DFT results

| formula | space group | system | functional | remark | volume [Å³/atom] | experiment |
|---|---|---|---|---|---|---|
| hexagonal intermetallic CuAl | P-6m2 | - | PET-OMat-S (machine-learned potential) | - | 13.5 | CuAl (C2/m): volume = 14.03 Å³/atom (diffraction) |
| Na3Ni11Co3O28 | P1 | - | r²SCAN+rVV10 | - | 10.4 | - |
| orthorhombic KSrPo3 | Cmcm | spin-paired calculation | r²SCAN+rVV10 | - | 42.5 | - |
| β-cristobalite silica | I-42d | - | BKS (force field) | doubtful | 16.9 | SiO2 (P3221): volume = 12.55 Å³/atom (diffraction) |
| tetragonal potassium aluminum germanide (KAlGe) | P4/nmm | - | DFT (r2SCAN) | - | 25.4 | - |
| tetragonal silver copper sulfide (AgCu2S2) | P-421m | - | DFT-PBEsol | - | 16.2 | - |
| trigonal TaMoCN | P3m1 | - | SevenNet-l3i5 (machine-learned potential) | - | 11.1 | - |
| hcp Cd | P63/mmc | - | DFT-PBEsol | - | 20.9 | volume = 21.59 Å³/atom (diffraction) |